With r2SCAN+rVV10, we obtain for monoclinic TiSe3 (space group P21/m) a vibrational free energy (50 K) of 30 meV/atom, a vibrational free energy (100 K) of 26 meV/atom, a vibrational free energy (200 K) of 6 meV/atom, a vibrational free energy (298 K) of -25 meV/atom, a vibrational free energy (600 K) of -163 meV/atom and a vibrational free energy (1000 K) of -406 meV/atom. Calculations on cubic MgLa3O (space group Pm-3m) with HSE06 yield a calculated band gap of 0.0 eV. Calculations on triclinic Hf3STe3Se2 (space group P1) with rVV10 yield a volume of 29 Å³ per atom. With r2SCAN, we obtain for CaFeO4 (space group I41/a) a net magnetic moment of 0.0 μB per atom. With r2SCAN+rVV10 shifted to the HSE06 gap, we obtain for triclinic C6H9ClCuN2O4 (space group P-1) a refractive index at long wavelengths of 1.74, an electronic permittivity of 3.03, a refractive index at 589 nm of 1.78, a birefringence at long wavelengths of 0.335, a birefringence at 589 nm of 0.369 and a Abbe number of 28. Calculations on tetragonal Mg2MnF6 (space group P42/mnm) (temperature: 300, mass of: Mn, mass: 24.3) with Boltzmann equation in r2SCAN, with Mn's mass set to 24.3 (remark: without scattering by spins) yield a lattice thermal conductivity along b at 300 K by the Boltzmann equation in r2SCAN, with one element's mass changed of 9.91 W/(m K) and a lattice thermal conductivity along c at 300 K by the Boltzmann equation in r2SCAN, with one element's mass changed of 13.46 W/(m K). Calculations on cubic Ba3Ni4Ga4 (space group I-43m) with r2SCAN yield a field gradient Vzz (Ba) of -20.1 ×10²¹ V/m², a field gradient's asymmetry (Ba) of 0.00, a quadrupole coupling size (Ba) of 115 MHz, a highest NQR line (Ba) of 57.5 MHz, a field gradient Vzz (Ni) of -0.99 ×10²¹ V/m² and a field gradient's asymmetry (Ni) of 0.00. Calculations on orthorhombic CaMgNH (space group Pmmn) with r2SCAN yield a net magnetic moment of 0.0 μB per atom. With r2SCAN+rVV10, we obtain for orthorhombic Ba2MgAs2 (space group Cmc21) (at 300 K) a median free path (heat carriers) of 38 nm, a median speed (heat carriers) of 2.0 km/s and a median lifetime (heat carriers) of 18 ps. Calculations on orthorhombic Cd4ZnSe2Te3 (space group Imm2) with r2SCAN yield a lowest optical phonon at the zone centre (negative if imaginary) of 30.13 cm⁻¹. With r2SCAN, we obtain for polar LiOsO3 an elastic constant (C11) of 295 GPa, an elastic constant (C12) of 68.3 GPa, an elastic constant (C13) of 138 GPa, an elastic constant (C33) of 276 GPa, an elastic constant (C44) of 133 GPa and an elastic constant (C14) of -48.1 GPa. Calculations on monoclinic Y6RhSe5 (space group C2/m) with r2SCAN yield a magnetisation of 0.022 T and a spin polarisation at Fermi level of -35 %. Experimentally, unstrained SnSe (Fm-3m) has a volume of 27.27 Å³/atom (diffraction). With rVV10, we obtain for SnSe (space group P3m1) (+2.4% biaxial strain in the (0001) plane) (remark: doubtful: it relaxed to a cell whose proportions differ from the given one's by over 8%) a volume of 32 Å³ per atom. Calculations on trigonal ScInAlN3 (space group P3m1) (-1.2% uniaxial strain along [0001]) with PBEsol yield a mean electron effective mass of 0.26 electron masses. Calculations on monoclinic BaMnSe2 (space group P21/c) with r2SCAN+rVV10 yield a field gradient Vzz (Ba) of 4.21 ×10²¹ V/m², a field gradient's asymmetry (Ba) of 0.74, a quadrupole coupling size (Ba) of 24.0 MHz, a highest NQR line (Ba) of 13.0 MHz, a field gradient Vzz (Mn) of 2.00 ×10²¹ V/m² and a field gradient's asymmetry (Mn) of 0.95. With HSE06 with spin–orbit coupling, we obtain for tetragonal La5GaTe8 (space group I-4) a undoped conductivity over relaxation time (900 K) of 0.0014 ×10¹⁸ per Ω m s.